Q: What does HSE03 give for MnFe2PtPd2 (space group P4mm, #99)?
A: The magnetic moment is 0.00 μB per atom.

Q: What does r2SCAN+SOC give for Y4Te3S4 (space group C2/m, #12)?
A: The thermoelectric power of the undoped crystal along its lowest-resistivity direction at 900 K is -895 μV/K, the thermopower S at 900 K (undoped, direction of second-highest electrical conductivity) is 790 μV/K and the Seebeck coeff. (intrinsic, 3rd most conductive direction, 900 K) is 444 μV/K.

Task: estimate the PBEsol result for MnPd2Ni (space group P4/mmm, #123) (remark: not the ground state).
Answer: average DOS within approximately ±0.2 eV of the Fermi level 1.222 states/eV per atom, mean Fermi velocity ⟨vF⟩ 2.517 10⁵ m/s, spin polarization around the Fermi energy -47.41 %, isotropic shear modulus μ (Hill approximation) 59.78 GPa, VRH Young's modulus 160.9 GPa and single-crystal elastic constant C11 263.6 GPa

Task: estimate the r2SCAN result for Ca4Mg3In (space group R-3m).
Answer: C11 61.6 GPa, C12 17.9 GPa, C13 8.1 GPa, C33 71.8 GPa, C44 15.6 GPa and C14 -12.1 GPa

Q: What does HSE06 give for FrAgHgS2 (space group I-4m2, #119)?
A: The calculated band-gap energy is 1.20 eV.

Task: estimate the r2SCAN+SOC result for holes in the valence band of B2 ScIr (remark: The undoped crystal's own electrons and holes change the coefficient by 10 μV/K or more up to 10²⁰ per cm³ at 300 K, up to 10²¹ at 600 K and up to 10²¹ at 900 K, and the second set's often at heavier doping and lower temperature too. Those values, of which some even have their sign reversed, hang on the overlap, and on giving electrons and holes the same relaxation time. HSE06 gives these bands no gap).
Answer: thermoelectric power at 900 K and a carrier density of 1e+18 cm⁻³ -13 μV/K, thermoelectric power at 900 K and a carrier density of 1e+19 cm⁻³ -12 μV/K, thermoelectric power at 900 K and a carrier density of 1e+20 cm⁻³ -8 μV/K and thermoelectric power at 900 K and a carrier density of 1e+21 cm⁻³ 24 μV/K

Task: estimate the r2SCAN-L result for In2Ga2NAs3 (space group P3m1).
Answer: average DOS within approximately ±0.2 eV of the Fermi level 0.136 states/eV per atom

Q: What does r2SCAN give for Sc4Ta2Ga3C3 (space group C2/c)?
A: The Ta–C nearest-neighbor distance is 2.12 Å, the Sc–C nearest-neighbor distance is 2.31 Å and the shortest Ga–Ga distance is 2.69 Å.

Task: estimate the PET-OMat-S (machine-learned potential) result for LaY2ScP4 (space group Cmmm).
Answer: energy relative to the ordered P2/m structure -30.32 meV per atom

Q: What does r2SCAN+rVV10 give for HfTaTe (space group P4/nmm, #129)?
A: The ΔHf is -0.52 eV/atom.

Q: What does r2SCAN with HSE06 band edges give for a Se_S center in Mg6Se5S (space group C2/m, #12) (in the growth that favours it most)?
A: The defect formation enthalpy with the Fermi energy at midgap is -0.05 eV.

Q: What does r2SCAN give for Mn2Ge (space group P63/mmc, #194)?
A: The ΔHf is -0.15 eV/atom.

Task: estimate the GW (G₀W₀@r2SCAN) result for PbFCl-type CaHCl (space group P4/nmm, #129).
Answer: calculated smallest direct gap 6.45 eV, QP renormalization factor Z_VBM 0.80 and Z(CBM) 0.83

Q: What does HSE06 give for Na3O(N3) (space group P4/mbm)?
A: The calculated band-gap energy is 3.47 eV.

Q: What does r2SCAN+rVV10 give for C12H11Br2NO2 (space group P-1, #2)?
A: The N 2p PDOS per atom integrated over occupied states is 3.6, the barycentre of the filled part of the N 2p band referenced to the valence band edge Ev is -5.78 eV, the Br 4p PDOS per atom integrated over occupied states is 5.0 and the barycentre of the filled part of the Br 4p band referenced to the valence band edge Ev is -3.31 eV.

Measurements on CaFCl (P4/nmm) find a volume of 17.23 Å³/atom (diffraction).
Task: estimate the PET-OMAD-S (machine-learned potential) result for PbFCl-type CaFCl.
Answer: volume 16.7 Å^3/atom

Q: What does HSE06 give for gehlenite (Ca2Al2SiO7)?
A: The calculated smallest direct gap is 6.34 eV.

Experiment gives BiFeO3 (R3c) a = 5.58, c = 13.9 Å (rhombohedrally distorted perovskite R3c).
Task: estimate the r2SCAN+U result for rhombohedral BiFeO3.
Answer: lattice parameter a 5.587 Å and c lattice constant 13.907 Å

Q: What does r2SCAN give for CaMg3Pd (space group Cmmm, #65)?
A: The volume is 23.3 Å^3/atom.

Task: estimate the r2SCAN+D3(BJ) result for PtPdSeS3 (space group Cm, #8).
Answer: crystal density 6.524 g cm⁻³, mean nearest-neighbor separation 2.398 Å, lattice parameter a 11.26 Å, b-axis lattice constant 3.560 Å, c lattice constant 6.156 Å and β angle of the conventional unit cell 100.5 deg

Q: What does r2SCAN+rVV10 give for Sb8Te9 (space group R-3m)?
A: The crystal density is 6.37 g cm⁻³, the decomposition energy (negative if stable) is -2 meV per atom, the cohesive energy per atom is 2.76 eV/atom and the total density of states (TDOS) at EF is 0.01 per eV per atom.

Q: What does r2SCAN+rVV10 give for La2AsTe (space group P4/mmm, #123)?
A: The bandgap calculated with spin–orbit coupling (SOC) is 0.00 eV.

Q: What does r2SCAN give for Sc2MgHf (space group R-3m, #166)?
A: The logarithmic derivative of the magnetic moment with respect to volume is 0.16 and the bulk modulus −V(∂P/∂V) is 61.1 GPa.

Q: What does r2SCAN give for Sr2Al2O5 (space group Ima2, #46)?
A: The effective mass of holes in the c direction is 0.81 m_0 and the hole effective mass along b is 1.4 m_0.